{"formula": "B1 LaTe", "xc": "rev-vdW-DF2", "computed bandgap [eV]": 0.00, "experimental value": "band gap = 0 eV (NaCl type, a metal, no gap)"}
{"formula": "monoclinic Ca₂LaTaO₆", "sg": "C2/m, no. 12", "xc": "DSH", "computed bandgap [eV]": 6.21}
{"formula": "monoclinic C₈H₆BrN₃S", "sg": "P2₁/c, no. 14", "xc": "r2SCAN+rVV10", "computed bandgap [eV]": 2.80}
{"formula": "K2Mg2AsBi", "sg": "P4mm", "xc": "optB86b-vdW", "computed bandgap [eV]": 0.61}
{"formula": "orthorhombic BPS₄", "sg": "I222, no. 23", "xc": "HSE06", "computed bandgap [eV]": 3.09, "experimental value": "BPS4 (alloy, Ibam): band gap = 3.3 eV (UV-vis-NIR spectroscopy)"}
{"formula": "monoclinic AgPtO₂", "sg": "P2/m, no. 10", "xc": "HSE06", "computed bandgap [eV]": 1.66}
{"formula": "SrAl2SnSi", "sg": "P3m1", "xc": "HSE06", "computed bandgap [eV]": 0.00}
{"formula": "triclinic C₈H₈OS₂", "sg": "P1̄, no. 2", "case": "+1% (001) biaxial strain", "xc": "HISS", "computed bandgap [eV]": 3.02}
{"formula": "Rb2SnCl6", "sg": "P-3m1", "xc": "HSE06", "computed bandgap [eV]": 4.06, "experimental value": "Rb2SnCl6 (Fm-3m): optical gap = 4.42 eV (powder, diffuse reflectance)"}
{"formula": "tetragonal Zr₃PdZn₂", "sg": "P4mm, no. 99", "xc": "HSE06", "computed bandgap [eV]": 0.00}
{"formula": "monoclinic Y₄IrInGe₄", "sg": "C2/m, no. 12", "xc": "HSE06", "computed bandgap [eV]": 0.00}
{"formula": "rhombohedral AuIrS₂", "sg": "R3̄m, no. 166", "xc": "r2SCAN-L", "computed bandgap [eV]": 1.13}
{"formula": "FeIr4Mg3", "sg": "P4/mmm", "xc": "r2SCAN+rVV10", "computed bandgap [eV]": 0.00}
{"formula": "orthorhombic CaMgO₂", "sg": "Cmc2₁, no. 36", "xc": "r²SCAN", "computed bandgap [eV]": 4.11}
{"formula": "CHN5O3", "sg": "Cc", "xc": "r2SCAN+D3(BJ)", "computed bandgap [eV]": 3.47}
{"formula": "rhombohedral La₆WO₁₂", "sg": "R3̄, no. 148", "xc": "HSE06", "computed bandgap [eV]": 4.56}
{"formula": "cubic As", "sg": "I2₁3, no. 199", "xc": "r2SCAN+rVV10", "computed bandgap [eV]": 0.86, "experimental value": "As (amorphous): band gap = 1.18 eV (300 K)"}
{"formula": "Hg8Zn7BeS16", "sg": "P1", "xc": "r2SCANh", "computed bandgap [eV]": 1.44}
{"formula": "rhombohedral NiCr₃O₆", "sg": "R3, no. 146", "xc": "HSE06", "computed bandgap [eV]": 1.53}
{"formula": "(100)-oriented tetragonal Sr₂CoOsO₆ surface", "case": "5.5 Å thick film", "xc": "HSE06", "remark": "doubtful: the cells may be in different spin or electronic states, so their differences needn't come from the stated change", "computed bandgap [eV]": 1.52}
{"formula": "CsLiZnSe2", "sg": "I-4m2", "xc": "G0W0 with spin-orbit coupling", "computed bandgap [eV]": 3.52}
{"formula": "monoclinic Ba₂SrMgS₄", "sg": "P2/m, no. 10", "xc": "HSE06", "computed bandgap [eV]": 3.01}
{"formula": "tetragonal CsKSrI₄", "sg": "I4mm, no. 107", "xc": "HSE06", "computed bandgap [eV]": 4.47}
{"formula": "CaZn2N2", "sg": "P-3m1", "xc": "HSE06", "computed bandgap [eV]": 1.94, "experimental value": "band gap = 1.92 eV (trigonal, isostructural to CaMg2N2, ceramic, 300 K, photoluminescence)"}